Computed values

Compound & Space group & Case & Method & Volume [Å³ per atom] & experiment \\
\hline
AlZr$_2$N & P6$_3$/mmc & - & r2SCAN & 16.4 & - \\
AgNiAl3 & P3m1 & - & PET-OMat-S (machine-learned potential) & 15.7 & - \\
InGdSe$_2$ & R$\bar{3}$m & - & r2SCAN+rVV10 & 28.5 & - \\
C54 TiSi2 & Fddd & -1.5% uniaxial strain along [010] & MACE-MPA-0 (machine-learned potential) & 13.8 & unstrained TiSi2 (Fddd): volume 14.14 Å³/atom (diffraction) \\
ThB$_4$H$_{16}$ & I422 & - & r2SCAN+rVV10 & 7.2 & - \\
MgBaSbH & P3m1 & - & r2SCAN+rVV10 & 25.3 & - \\
chalcopyrite AlAgTe$_2$ & - & - & r2SCAN+rVV10 & 30.2 & volume 29.31 Å³/atom (diffraction) \\
CaPbNb2O6 & P4/mmm & - & PBEsol & 12.9 & - \\
AlSc$_3$O$_3$N$_2$ & P3m1 & - & r2SCAN & 10.8 & - \\
Nb$_3$MnN$_3$ & Pm$\bar{3}$m & - & r2SCAN & 11.7 & - \\
rock-salt MgS & - & - & r2SCANh & 17.6 & volume 17.61 Å³/atom (diffraction) \\
B2 GaRu & Pm-3m & - & PBE+SOC & 13.9 & volume 13.64 Å³/atom (diffraction) \\
zinc-blende CdS & F-43m & - & PET-OMat-S (machine-learned potential) & 26.1 & volume 24.81 Å³/atom (diffraction) \\
YP2O6F & I212121 & - & r2SCAN & 14.6 & - \\
marcasite-type RuAs$_2$ & Pnnm & under 6 GPa & PET-OMat-S+D3(BJ) (machine-learned potential) & 16.1 & RuAs2 (Pnnm) at ambient pressure: volume 16.61 Å³/atom (diffraction) \\
alpha-Sc & - & under 1.5 GPa & r2SCAN & 24.3 & Sc (P63/mmc) at ambient pressure: volume 25.00 Å³/atom (diffraction) \\
LiBrCl$_2$ & C2/m & - & r2SCAN+rVV10 & 22.6 & - \\
NiCl & Fm$\bar{3}$m & - & PBE & 15.5 & - \\
RbCaF3 & Pm-3m & - & r2SCAN+rVV10 & 17.3 & volume 17.56 Å³/atom (diffraction) \\
LuHO & P4/nmm & - & vdW-DF-cx & 9.8 & - \\
ordered AlP$_{0.5}$Sb$_{0.5}$ & P3m1 & - & PBE+D3(BJ) & 24.3 & - \\
defect chalcopyrite In$_2$HgTe$_4$ & - & - & PBE & 37.2 & volume 33.81 Å³/atom (diffraction) \\
rorisite (CaFCl) & P4/nmm & - & optB88-vdW & 17.1 & volume 17.23 Å³/atom (diffraction) \\
ordered In$_{0.6}$Al$_{0.4}$Sb & I$\bar{4}$m2 & - & AM05 & 33.0 & - \\
ordered Sn$_{0.5}$Ge$_{0.5}$O$_2$ & I4$_1$md & - & PBE & 11.2 & - \\
MnBe3 & P63/mmc & - & r2SCAN & 9.0 & - \\
GaHf$_2$Sb$_3$ & P$\bar{4}$m2 & - & PBE & 22.5 & - \\
ordered Si$_{0.5}$Ge$_{0.5}$ & P$\bar{6}$m2 & - & Tersoff (force field) & 21.3 & - \\
HgSrNa$_2$Sb$_2$ & P3m1 & - & r2SCAN+rVV10 & 29.0 & - \\
Au$_3$BaCsSb$_2$ & R$\bar{3}$m & - & r2SCAN+rVV10 & 32.9 & - \\
Sc3CoC4H & Immm & - & r2SCAN & 9.9 & - \\
Cs3HoBr6 & Fm-3m & at 1.5 GPa & PBEsol & 41.1 & - \\